Computed values

Calculations on YInSe3 [#156] with r2SCAN+rVV10 (remark: without LO-TO splitting) yield a highest phonon wavenumber at q = 0 (without LO–TO splitting) of 249 cm-1.

With DFT-r2SCAN, we obtain for Nb4W3Cr [#123] a total magnetic moment per atom of 0.0 μB/atom.

Calculations on Na2H2Te [#15] with AM05 yield an average volume per atom of 20 Å^3/atom.

Calculations on La3ZrP5 [#193] with DFT-r2SCAN yield a La-site Vzz of 8.03 ×10²¹ V/m², a quadrupole asymmetry parameter for lanthanum of 0.57, an absolute value of the nuclear quadrupole coupling constant of lanthanum of 40.0 MHz, a highest NQR transition frequency for La of 8.28 MHz, a Zr-site Vzz of -4.00 ×10²¹ V/m² and a quadrupole asymmetry parameter for zirconium of 0.00.

With DFT-HSE06, we obtain for the Si 2p3/2 core level of ordered Ge0.25Si0.75 [#115] an EB measured from E_VBM of 99.01 eV.

With DFT (LDA), we obtain for Cr [Im-3m] a bulk modulus of 301 GPa. As measured, it has a bulk modulus of 160.2 GPa.

Calculations on BaCr2O4 [#59] with r2SCAN with the gap of HSE06, with independent particles yield an imaginary refractive index k of the film at 365 nm of 0.00 and a Re(ñ) of the film at 365 nm of 2.16.

Calculations on Gd2W2O9 [#14] with DFT-r2SCAN yield a total magnetic moment per atom of 0.0 μB/atom.

With DFT-HSE06, we obtain for Tl2CuCdBr6 [#87] a computed minimum direct band gap of 1.78 eV and a computed electronic band gap Eg with SOC included of 1.71 eV.

With r2SCAN+rVV10, we obtain for La3AlSi2 [Cmcm] a highest magnetic moment on any atom of 0.08 μ_B, a saturation magnetic polarisation Js of 0.00 T, a magnitude of the spin polarisation P at the Fermi energy of 0.00 % and an energy gain of the FM state over the most stable alternative spin configuration of -6 meV per magnetic atom.

Calculations on SrTeO4 [#88] with DFT-r2SCAN yield an E above hull of 48 meV/atom, an E_coh of 4.49 eV per atom, a D_calc of 5.20 g/cm3 and an E_form (SOC) of -1.903 eV per atom.

With DFT-PBEsol, we obtain for SnP3 [#166] an average volume per atom of 20 Å^3/atom. In the lab, SnP3 (R-3m) shows a volume of 20.65 Å³/atom (diffraction).

With DFT-HSE06, we obtain for Si14B4C17 [#160] a formation energy of -0.1 eV per atom.

With HSE06 + SOC, we obtain for hole transport in stannite-type Cu2HgSnTe4 a Seebeck coefficient α for a doping density of 1e+18/cm³ at 600 K of -54 uV/K, a Seebeck coefficient α for a doping density of 1e+19/cm³ at 600 K of 224 uV/K, a Seebeck coefficient α for a doping density of 1e+20/cm³ at 600 K of 149 uV/K and a Seebeck coefficient α for a doping density of 1e+21/cm³ at 600 K of 55 uV/K.

With DFT-r2SCAN, we obtain for CuNiCo4Se8 [#216] an interband part of Im ε(ω) at a photon energy of 0.5 eV of 52, an interband part of Im ε(ω) at a photon energy of 0.75 eV of 18, an interband part of Im ε(ω) at a photon energy of 1 eV of 11, an interband part of Im ε(ω) at a photon energy of 1.25 eV of 14, an interband part of Im ε(ω) at a photon energy of 1.5 eV of 20 and an interband part of Im ε(ω) at a photon energy of 2 eV of 18.

Calculations on C14H12Ag2F6N4O4 [#2] with HSE06+D3(BJ) (remark: doubtful) yield an electron effective mass m* of 4.01 m_e.

With r2SCAN+U, we obtain for SrFeIrO6 [#149] a basal-plane hole effective mass of 24 m_e and a hole effective mass along the c axis of 24 m_e.

With DFT-r2SCAN, we obtain for NbIr8 [#139] an average volume per atom of 15 Å^3/atom.

With DFT-HSE06, we obtain for F-43m CdSe(110) on P-4m2 InGaSb2(100) [zincblende (110)] (remark: not checked against measurements) a VBM of the film relative to the substrate of -1.50 eV and a CBM of the film relative to the substrate of -0.22 eV.

Calculations on B3AsO6 [#5] (at T = 300 K) with DFT-r2SCAN yield a lattice contribution to the thermal conductivity of 3.6 W m⁻¹ K⁻¹, an isotopically pure lattice thermal conductivity of 3.7 W m⁻¹ K⁻¹, a lattice thermal conductivity at a grain size of 100 nm of 3.0 W m⁻¹ K⁻¹, a lattice thermal diffusivity αL of 1.7 mm²/s, a volumetric specific heat at constant volume of 2.13 MJ/(m³ K) and an anharmonic phonon line width in % of frequency (heat-capacity-weighted average) of 6.7.

With DFT-r2SCAN, we obtain for NaBaCrH6 [#216] a total magnetic moment per atom of 0.0 μB/atom.

Calculations on ZrTiMoPd [#216] with DFT-r2SCAN yield a modulus of rigidity of 68.7 GPa, an E of 182 GPa, a Poisson's coefficient ν of 0.32, a D_calc of 8.40 g/cm3, a modulus of hydrostatic compression of 169 GPa and a universal anisotropy of 0.12.

Calculations on F replacing O in a-O66.67Ti33.33 (⟨…⟩ over sites) with DFT-HSE06 (remark: this method failed its lab check; a learned potential made the glass; the carrier often lies away from the defect) yield an acceptor ionization energy (-/0) of 3.59 eV, an Ec − ε(-/0) of 0.65 eV, an ε(-/+) − Ev of 3.59 eV and an Ec − ε(-/+) of 0.65 eV.

Calculations on ordered Mg0.2Hg0.8Te [#119] with r2SCAN+rVV10 yield a modulus of rigidity of 13.2 GPa, an E of 35.9 GPa, a Poisson's coefficient ν of 0.36, a D_calc of 7.06 g/cm3, a modulus of hydrostatic compression of 42.1 GPa and a universal anisotropy of 1.2.

Calculations on the (01-12) surface of CoAlO3 [R-3] (no spin) with DFT-r2SCAN yield a surface formation energy of 1.9 J/m².

With HSE06+D3, we obtain for Bi2Se2IBr [Pm] (+2.4% uniaxial strain along [001], other dimensions held) a softest optical mode frequency at q = 0 (negative if unstable) of 37.91 cm-1.

Calculations on ZnS [#156] ((11-20) in-plane biaxial strain of -1.6%) with DFT-PBEsol yield an average volume per atom of 19 Å^3/atom. When unstrained ZnS (8-layer polytype, P63mc) is measured, the volume is 19.71 Å³/atom (diffraction).

Calculations on KCrSeTe [#160] with DFT-HSE06 yield a total magnetic moment per atom of 0.8 μB/atom.

Calculations on Ba2Zn5Ge3 [#72] with DFT-r2SCAN yield an average interband contribution to Im(ε) in the 800–2500 nm range of 31.

With r2SCAN+U, we obtain for Ni(O2)F [#20] a saturation magnetic polarisation Js of 0.29 T and a spin polarisation at the Fermi level of 100 %.

With vdW-DF2, we obtain for SrMg2Sn2 [Cmme] a density of states N(E) averaged over approximately EF ± 0.4 eV of 0.211 states/eV per atom.

With PBEsol+SOC, we obtain for ZrFe5O3 [#157] (in the ZrTi5O3 lattice) a total magnetic moment per atom of 1.6 μB/atom.